Formula & Space group & System & Method & Remark & Result & expt. \\
\hline
Hf3CN2 & Immm & dilute Rh solute & DFT-r2SCAN & - & solution energy of Rh relative to its pure element 1.79 eV; ΔH$_{sol}$(Rh) at saturation 2.30 eV; change in crystal volume on incorporating a single rhodium impurity 3.2 Å^3 & - \\
FeZrSbO6 & P312 & - & r²SCAN+U & - & phonon mean free path at 50% cumulative lattice thermal conductivity at 300 K (BTE, r2SCAN+U) 60.6 nm; 4-phonon to total scattering rate ratio τ$_{4ph}$⁻¹/τ$_{tot}$⁻¹ for heat-carrying modes (phonon BTE, r2SCAN+U, 300 K) 2.7 % & - \\
KScTe$_{2}$ & #166 & - & r²SCAN+rVV10 & - & mean atomic volume 31.9 Å³/atom & - \\
Ta2Zr2Ru & I4/mmm & on the lattice of Ta2Nb2Ru & DFT-PBEsol & - & electronic density of states near the Fermi level (within about 0.2 eV) 0.923 states/eV per atom; directionally averaged bare plasma frequency 6.080 eV; intraband plasma frequency ω$_{p}$ (E ∥ ab) 6.810 eV; Drude plasma energy ħω_p along the c axis 4.261 eV; direction-averaged ρλ 7.235 10⁻¹⁶ Ω m²; (ρλ)_ab 5.837 10⁻¹⁶ Ω m² & - \\
Pt$_{31}$S$_{32}$W & #44 & - & DFT-r2SCAN & - & largest local moment 1.91 Bohr magnetons; spontaneous magnetization 0.00 T; FM stabilisation energy against the most favourable competing order -2 meV per magnetic atom & - \\
Cl$_{2}$CuO$_{2}$Sr$_{2}$ & #139 & at 600 K & DFT-r2SCAN & - & cubic-to-harmonic force ratio in percent at classical thermal displacements 25; four-phonon scattering as a percentage of all scattering of heat-carrying phonons 15; percentage contribution of tunneling to thermal conductivity 13 & - \\
amorphous In-Zn-Zr-O (cation ratio In:Zn:Zr = 47:30:23) & - & - & DFT-r2SCAN & a learned potential made the glass & ε$_{s}$ 16.9 & - \\
Zn3V2O8 & R-3m & -2% biaxial strain in the (0001) plane & RS-DDH & - & computed min. direct gap 5.172 eV & unstrained Zn3V2O8 (Cmce): band gap = 2.96 eV (powder, UV-vis absorption edge with integrating sphere) \\
IrSn & #63 & - & PET-OMat-S (machine-learned potential) & - & maximum zone-centre vibrational frequency of the computational cell 194.6 cm-1 & - \\
MgCdS2 & P3m1 & - & DFT-r2SCAN & - & formation energy relative to the convex hull 86 meV per atom; cohesive energy per atom 3.33 eV/atom; mass density 3.85 g cm⁻³ & - \\
half-Heusler AsCoZr & - & - & DFT-HSE06 & without LO-TO splitting & highest Γ-point phonon frequency 258 cm-1 & - \\
VRh$_{3}$ on α-Ga$_{2}$O$_{3}$ (11$\bar{2}$0) & - & - & r²SCAN with HSE06 band edges & this method failed its lab check & Schottky barrier to the conduction band 0.69 eV; Schottky barrier to the valence band 3.94 eV & - \\